DFT results

formula & symmetry & system & functional & result & experiment \\
\hline
Rb2GaBrF4 & P4/mmm & - & hybrid DFT (HSE06) & calculated minimum direct band gap 4.08 eV & - \\
lithium indium oxide (LiInO2) & Fd-3m & - & DFT (r2SCAN) & magnetization M 0.0 μB/atom & - \\
niobium cobalt boride (NbCoB2) & Pnma & - & DFT (PBE) & ρ 7.50 g/cc; atomisation energy per atom 6.76 eV/atom; density of states at the Fermi energy 0.47 per eV per atom & - \\
cesium tungsten oxide (Cs2WO4) & R3m & - & DFT (r2SCAN) & high-frequency dielectric constant 2.22; min. optical phonon freq. (Γ point) -35 cm-1; highest zone-centre vibrational frequency including the LO shift 941 cm-1 & - \\
NaMnGe2O6 & C2/c & - & r2SCAN+U & ρ 4.56 g/cc & - \\
D022 TiAl3 & - & - & DFT (PBEsol) & basal-plane ρe-ph at 300 K 9.679 μΩ·cm; electronic mean free path at T = 300 K 15.40 nm & TiAl3 (I4/mmm): resistivity 20 μΩ cm (film, approximate value) \\
Ag2Al intermetallic & Pnma & - & DFT (r2SCAN) & calculated energy band gap 0.0 eV & - \\
HfSnCl6 & R-3 & - & r2SCAN+rVV10 & magnetization M 0.0 μB/atom & - \\
In2SbBi & R3m & (0001) biaxial strain, ε∥ = +1.6%, ε⊥ = 0 & DFT (PBEsol) & elastic strain energy 5.016 meV/atom; mean in-plane stress σ∥ (positive = tensile) 1.348 GPa & - \\
rock-salt AlP & Fm-3m & - & PET-OMat-S (machine-learned potential) & G_VRH 53.85 GPa; isotropic Young's modulus in the Voigt–Reuss–Hill (VRH) scheme 136.0 GPa; elastic constant C11 198.1 GPa; elastic constant C12 44.37 GPa; elastic constant C44 42.29 GPa; Poisson's ratio (Hill) 0.263 & - \\
NbRu2Ir intermetallic & P4/mmm & - & PET-MAD-S 1.6 (machine-learned potential) & min. optical phonon freq. at Γ (imag. as negative) 119.7 cm-1 & - \\
erbium aluminum tungsten oxide (ErAlWO6) & P312 & - & PET-OMat & isochoric thermal pressure coefficient γV (ML potential, 300 K) 2.54 MPa/K & - \\
Li2HgGeSe4 & Pmn21 & - & at 0 K, r2SCAN & maximum rij^S 5.67 pm/V; max. n³r^S 85.2 pm/V; maximum clamped electro-optic figure of merit n³r/ε (ε along the field) 7.85 pm/V & - \\
LiGa & Fd-3m & -2% biaxial strain in the (001) plane & vdW-DF2 & mean atomic volume 17 Å³ per atom & unstrained LiGa (Fd-3m): volume 14.54 Å³/atom (diffraction) \\
rock-salt RbBr & Fm-3m & at 1.5 GPa & PET-OMAD-S (machine-learned potential) & G_VRH 7.71 GPa; isotropic Young's modulus in the Voigt–Reuss–Hill (VRH) scheme 20.59 GPa; elastic constant C11 51.31 GPa; elastic constant C12 5.56 GPa; elastic constant C44 2.94 GPa; Poisson's ratio (Hill) 0.335 & RbBr (Fm-3m) at ambient pressure: shear modulus 6.5 GPa (polycrystal, 298 K), C11 31.51 GPa (300 K); RbBr (NaCl structure, Fm-3m) at ambient pressure: Young's modulus 16.71 GPa (polycrystal, 298 K, Voigt-Reuss-Hill average of single-crystal constants, from single-crystal elastic constants), Poisson's ratio 0.298 (polycrystal, 298 K, Voigt-Reuss-Hill average of single-crystal constants, from single-crystal elastic constants); RbBr (NaCl type, Fm-3m) at ambient pressure: C12 4.672 GPa (single crystal, 298 K, adiabatic); RbBr (cubic, Fm-3m) at ambient pressure: C44 3.8 GPa (single crystal, 300 K) \\
Sb2Cl3I3 & P31m & atomically thin sheet, 2-layer & PBE+D3(BJ) & cleavage energy Ecl 0.2 J/m² & - \\
beryllium zinc sulfide (BeZnS2) & P3m1 & under uniaxial strain of +1% in the [0001] direction & DFT (r2SCAN) & orientationally averaged effective hole mass (harmonic average) 0.567 mₑ & - \\
Cs3BAs2 & C2/c & - & G0W0 from r2SCAN & calculated difference between the direct and fundamental G0W0 band gaps without excitonic effects 0.14 eV & - \\
rubidium yttrium oxide (RbYO2) & R-3m & - & r2SCAN+rVV10 & formation energy from the elements -3.0 eV/atom & - \\
Ac2Ti2As2O3 & I4/mmm & - & DFT (r2SCAN) & mean atomic volume 19 Å³ per atom & - \\
L12 Zr3Al & - & at 2 GPa & EAM (force field) & mean atomic volume 22 Å³ per atom & Zr3Al (Pm-3m) at ambient pressure: volume 21.18 Å³/atom (diffraction) \\
La4Sn3 intermetallic & I-43d & - & a learned potential, Reuss's bound at 300 K, on a structure that the potential relaxed and DFT didn't & MLFF Reuss bound on the bulk modulus at T = 300 K 53.2 GPa & - \\
cobalt nickel hydride (Co3Ni4H3) & R3 & - & DFT (r2SCAN) & maximum local magnetic moment 1.86 Bohr magnetons; saturation magnetisation μ_0M_s 1.06 T; magnitude of the spin polarization at the Fermi level 55 %; ferromagnetic stabilization energy relative to the lowest competing magnetic order 87 meV per magnetic atom & - \\
lutetium copper sulfide (LuCuS2) & Pnma & - & hybrid DFT (HSE06) & calculated minimum direct band gap 2.83 eV; ρ 6.24 g/cc; energy above the lowest-energy combination of other phases -16 meV/atom & - \\